| Crystal | Symmetry | Case | Functional | Result | measured |
|---|---|---|---|---|---|
| γ-lithium iron dioxide (LiFeO2) | - | - | harmonic phonons (r2SCAN, with PBE+U's Born charges) | edge wavenumber ratio ν_high/ν_low for the first gap in the r2SCAN lattice vibration spectrum (1 in the absence of a gap) 1; r2SCAN-calculated energy of zero-point motion 65.6 meV atom⁻¹; phonon entropy at 298 K calculated with r2SCAN 69.6 J/(mol K); harmonic heat capacity CV at 298 K (r2SCAN) 77.6 J/(mol K) | LiFeO2 (phase not stated): standard entropy = 75.3 J/(mol K) (298 K), heat capacity = 82.8 J/(mol K) (298 K) |
| NbBS | P3̄m1 | - | r2SCAN+rVV10, harmonic | edge wavenumber ratio ν_high/ν_low for the first gap in the r2SCAN lattice vibration spectrum (1 in the absence of a gap) 1.23; r2SCAN-calculated energy of zero-point motion 69.7 meV atom⁻¹; phonon entropy at 298 K calculated with r2SCAN 51.0 J/(mol K) | - |
| PbSO₄ (plumbous sulfate) | Cmcm | element: Pb | r2SCAN, harmonic | edge wavenumber ratio ν_high/ν_low for the first gap in the r2SCAN lattice vibration spectrum (1 in the absence of a gap) 1.78; r2SCAN-calculated energy of zero-point motion 81.3 meV atom⁻¹; phonon entropy at 298 K calculated with r2SCAN 150.6 J/(mol K); Pb phonon band center from r2SCAN 70 1/cm; average force constant of the Pb atoms from the r2SCAN meta-GGA 81 N/m | PbSO4 (Pnma): standard entropy = 148.5 J/(mol K) (298.15 K, evaluated compilation) |
| skutterudite Ge₃Ir₂Se₃ | - | element: Ge | r2SCAN+rVV10, harmonic | edge wavenumber ratio ν_high/ν_low for the first gap in the r2SCAN lattice vibration spectrum (1 in the absence of a gap) 1.05; r2SCAN-calculated energy of zero-point motion 34.4 meV atom⁻¹; phonon entropy at 298 K calculated with r2SCAN 244.8 J/(mol K); Ge phonon band center from r2SCAN 199 1/cm; average force constant of the Ge atoms from the r2SCAN meta-GGA 195 N/m; r2SCAN rms vibrational amplitude of Ge per Cartesian direction at 0 K 0.0377 angstrom | - |
| TlScSe₂ | P6₃/mmc | element: Tl | r2SCAN+rVV10, harmonic | edge wavenumber ratio ν_high/ν_low for the first gap in the r2SCAN lattice vibration spectrum (1 in the absence of a gap) 1; r2SCAN-calculated energy of zero-point motion 23.0 meV atom⁻¹; phonon entropy at 298 K calculated with r2SCAN 173.6 J/(mol K); harmonic heat capacity CV at 298 K (r2SCAN) 96.0 J/(mol K); Tl phonon band center from r2SCAN 41 1/cm; r2SCAN+vdW rms vibrational amplitude of Tl per Cartesian direction at 298 K 0.166 angstrom | - |
| LaRh2Ge7 | Cmmm | - | r2SCAN, harmonic | edge wavenumber ratio ν_high/ν_low for the first gap in the r2SCAN lattice vibration spectrum (1 in the absence of a gap) 1; r2SCAN-calculated energy of zero-point motion 27.3 meV atom⁻¹; phonon entropy at 298 K calculated with r2SCAN 382 J/(mol K) | - |
| NaBO₂ (sodium metaborate) | R3̄c | element: Na | r2SCAN, harmonic | edge wavenumber ratio ν_high/ν_low for the first gap in the r2SCAN lattice vibration spectrum (1 in the absence of a gap) 1.23; r2SCAN-calculated energy of zero-point motion 98.0 meV atom⁻¹; phonon entropy at 298 K calculated with r2SCAN 72.4 J/(mol K); Na phonon band center from r2SCAN 179 1/cm; average force constant of the Na atoms from the r2SCAN meta-GGA 48 N/m; r2SCAN rms vibrational amplitude of Na per Cartesian direction at 0 K 0.0678 angstrom | standard entropy = 73.54 J/(mol K) (298 K) |
| La₃YI₂O₁₂Cl₂ | P2₁2₁2 | element: I | r2SCAN, harmonic | edge wavenumber ratio ν_high/ν_low for the first gap in the r2SCAN lattice vibration spectrum (1 in the absence of a gap) 1.1; r2SCAN-calculated energy of zero-point motion 61.7 meV atom⁻¹; phonon entropy at 298 K calculated with r2SCAN 450 J/(mol K); I phonon band center from r2SCAN 280 1/cm; average force constant of the I atoms from the r2SCAN meta-GGA 886 N/m; r2SCAN rms vibrational amplitude of I per Cartesian direction at 0 K 0.0289 angstrom | - |
| MgReH₉ | R3 | - | r2SCAN+rVV10, harmonic | edge wavenumber ratio ν_high/ν_low for the first gap in the r2SCAN lattice vibration spectrum (1 in the absence of a gap) 1.15; r2SCAN-calculated energy of zero-point motion 183.9 meV atom⁻¹; phonon entropy at 298 K calculated with r2SCAN 119 J/(mol K); harmonic heat capacity CV at 298 K (r2SCAN) 108 J/(mol K) | - |
| KRhTe2 | P-3m1 | element: Te | r2SCAN+rVV10, harmonic | edge wavenumber ratio ν_high/ν_low for the first gap in the r2SCAN lattice vibration spectrum (1 in the absence of a gap) 1.08; r2SCAN-calculated energy of zero-point motion 24.8 meV atom⁻¹; phonon entropy at 298 K calculated with r2SCAN 152.4 J/(mol K); Te phonon band center from r2SCAN 122 1/cm; average force constant of the Te atoms from the r2SCAN meta-GGA 124 N/m; r2SCAN rms vibrational amplitude of Te per Cartesian direction at 0 K 0.0355 angstrom | - |
| LiAl(BH₄)₄ | P4̄ | - | r2SCAN+rVV10, harmonic | edge wavenumber ratio ν_high/ν_low for the first gap in the r2SCAN lattice vibration spectrum (1 in the absence of a gap) 1.02; r2SCAN-calculated energy of zero-point motion 206.3 meV atom⁻¹; phonon entropy at 298 K calculated with r2SCAN 207 J/(mol K); harmonic heat capacity CV at 298 K (r2SCAN) 216 J/(mol K) | - |
| Rb₃Cl₂ | R3̄m | - | r2SCAN+rVV10, harmonic | edge wavenumber ratio ν_high/ν_low for the first gap in the r2SCAN lattice vibration spectrum (1 in the absence of a gap) 1.2; r2SCAN-calculated energy of zero-point motion 15.2 meV atom⁻¹; phonon entropy at 298 K calculated with r2SCAN 256.0 J/(mol K); harmonic heat capacity CV at 298 K (r2SCAN) 123.0 J/(mol K) | - |